Computed values

- Ta2VO6 in P42/mnm: r2SCAN+U and HSE06 static dielectric constant 28
- Au2Y3 in Cmmm, No. 65: SOGGA cell volume per atom 25 Å³ per atom; vs measured: Au2Y3 (P4/mbm): volume 25.38 Å³/atom (293 K, diffraction)
- Al3Mn4Si in P4/mmm, No. 123, ε_biax = +2.25% in the (001) plane: PBEsol lowest optical-branch frequency at the BZ center (negative for an imaginary mode) 125.5 cm^-1
- Sc2S3-type lutetium sesquiselenide: r2SCAN+rVV10 electron effective mass along the b axis 0.34 m_0, effective mass of electrons along the crystallographic a axis 0.37 m_0, electron effective mass along c 0.39 m_0
- CsKO7U2 in P4/mmm, No. 123: r²SCAN hull distance 34 meV/atom, cohesive energy of the solid 5.96 eV per atom, crystallographic density Dx 6.36 g/cm^3, energy of formation including the spin-orbit interaction -3.064 eV per atom
- F2INbO4 in P1, No. 1: r2SCAN+D3(BJ) electron effective mass 1.23 m_0
- BaF6Te in Fdd2, No. 43: HSE06 ε_inf 2.38, index of refraction (n) 1.54, linear birefringence 0.023, sub-bandgap reflectance 0.045, electronic dipole polarizability 9.69 Å³ per formula unit
- Fe7Ga2Sc3 in R-3m, No. 166: r²SCAN B0 113 GPa
- CuGdIr in Imma, No. 74, (0 0 1) surface plane: r²SCAN r2SCAN Ead(H2O) -1.05 eV, r2SCAN Ead(NH3) -1.05 eV, adsorption energy of H2O relative to that of NH3 at the r²SCAN level 0.002 eV
- Au2F12Mg in P-4m2, No. 115: r2SCAN+rVV10 electron effective mass for density of states calculations 2.8 m_0, conduction band effective density of states Nc at 300 K 1.2e+20 cm⁻³, energy separation to the next conduction band 0.00 eV, hole mass 4.5 m_0, hole DOS mass mdh 8.6 m_0, effective density of states in the valence band at 300 K 6.3e+20 cm⁻³
- Si2Sn in I41/amd, No. 141, ε_biax = -1.5% in the (001) plane: PBEsol (remark: without LO-TO splitting) ω_max(Γ) 448 cm^-1
- C4IrLa3 in C2/m, No. 12: r²SCAN elastic stiffness constant C46 10.6 GPa
- TiP-type zirconium monophosphide: r²SCAN shear modulus of elasticity 86.0 GPa, Young's modulus 215 GPa, ν 0.25, crystallographic density Dx 5.42 g/cm^3, bulk modulus 142 GPa, universal elastic anisotropy index 0.53; vs measured: density 5.57 g/cm³ (β, X-ray)
- Ac2O4 in C2/m, No. 12: r2SCAN + spin-orbit coupling VB spin splitting 0.00 meV, valence-band linear Rashba/Dresselhaus spin-splitting coefficient 0.00 eV Å, CB spin splitting 0.00 meV, CB spin-splitting coefficient α 0.00 eV Å
- Ag3As2Na2Rb in R-3m, No. 166: r2SCAN+rVV10 Vzz at the Rb nucleus -0.29 ×10²¹ V/m², η of the EFG at Rb 0.00, absolute value of the nuclear quadrupole coupling constant of rubidium 0.922 MHz, highest Rb NQR frequency 0.461 MHz, Vzz at the Na nucleus 0.194 ×10²¹ V/m², η of the EFG at Na 0.00
- AlBiS5Sr2 in Cmc21, No. 36: r²SCAN heat capacity per unit mass at constant volume and 298 K 0.361 J/g·K
- BaHf15O31 in P1, No. 1: r²SCAN cell volume per atom 12 Å³ per atom
- Cu2LiNpP2 in P-3m1, No. 164: r²SCAN imaginary part of the dielectric constant due to interband transitions at 3 eV 13, imaginary part of the dielectric constant due to interband transitions at 5 eV 9.8
- TaS2/ML HfSe2 contact: r2SCAN+rVV10 ideal work of separation (unrelaxed) 0.267 J/m2, interfacial separation d_int 3.33 Å, work function Φ of the contact 6.12 eV, shift of the vacuum level caused by the 2D overlayer -0.245 eV
- cubic Nb3Pt (110) grown on rhombohedral LaSb5O12 (10-14): r2SCAN+rVV10 minimum interfacial distance 1.89 Å
- Ca2Ge2NiRu in P-4m2, No. 115: r²SCAN absolute value of the nuclear quadrupole coupling constant of nickel 4.28 MHz, highest Ni NQR frequency 2.14 MHz, Vzz at the Ru nucleus -2.08 ×10²¹ V/m², η of the EFG at Ru 0.00, absolute value of the nuclear quadrupole coupling constant of ruthenium 23.2 MHz, highest Ru NQR frequency 6.95 MHz
- Ba2Pd(AsO4)2 in C2/m: r²SCAN distance between the nearest arsenic and oxygen atoms 1.66 Å, distance between the nearest palladium and oxygen atoms 2.02 Å, distance between the nearest barium and oxygen atoms 2.61 Å
- CsCl-type IrY, (1 1 1) surface plane, outermost layer Ir, subsurface Y: r²SCAN WF 3.9 eV
- La4NiPt3Sn2 in Cm, No. 8, +2% equibiaxial strain in (010), other strain components zero: PBEsol 589 nm reflectivity 51.96 %, real part of the complex refractive index at 589 nm 2.947, extinction coefficient k at 589 nm 2.994, real part of the complex refractive index at 193 nm 1.101, extinction coefficient k at 193 nm 2.060
- B4YZr in P6/mmm, No. 191: r²SCAN crystallographic density Dx 5.55 g/cm^3, E_compound − E_competing phases -5 meV/atom, cohesive energy of the solid 6.60 eV per atom, electronic DOS g(EF) 0.23 per eV per atom
- ordered Hf0.75Zr0.25O2 in P-1, No. 2, O-site N (N_O), Wyckoff site 2i, x = 0.05, y = 0.48, z = 0.62: r2SCAN with HSE06 band edges (remark: further charges may be stable) number of unpaired electrons (q = +3) 0.00, number of unpaired electrons (q = 0) 1, number of unpaired electrons (q = -1) 0.00
- RhSi in Pnma: r²SCAN imaginary part of the dielectric constant due to interband transitions at 3 eV 19, imaginary part of the dielectric constant due to interband transitions at 5 eV 11
- C16Co3CrNO14 in P21/m, No. 11, under 6 GPa pressure: r2SCAN+rVV10 harmonic mean of the directional hole effective masses 4.187 m_0
- TiCuGaAl in Pmmm: r²SCAN occupation n_4p per Ga atom 2.5, mean energy of the filled gallium 4p states measured from the Fermi level -3.50 eV, occupation n_3p per Al atom 2.3, mean energy of the filled aluminum 3p states measured from the Fermi level -3.73 eV
- AlFeO6Sr2 in P4/mmm, No. 123, at a temperature of 600 K: r2SCAN+U (remark: metallic, and in good metals electrons carry most of the heat; the lattice part leaves out scattering by electrons, so may be too high) lattice thermal conductivity κL of an individual 100 nm crystallite along the a axis 3.6 W/m-K, phonon thermal conductivity in the b direction inside one 100 nm grain 3.6 W/m-K, phonon thermal conductivity in the c direction inside one 100 nm grain 2.7 W/m-K
- Mg3SeTe2 in Cc, No. 9, H interstitial defect (H_i): r2SCAN+rVV10 with HSE06 band edges (−/+) thermodynamic transition level above the valence band edge 1.41 eV, (−/+) thermodynamic transition level below the conduction band edge 1.80 eV
- HfCrZn4 in F-43m: r²SCAN shear modulus of elasticity 59.9 GPa, Young's modulus 153 GPa, ν 0.28, crystallographic density Dx 9.14 g/cm^3, bulk modulus 114 GPa, universal elastic anisotropy index 0.14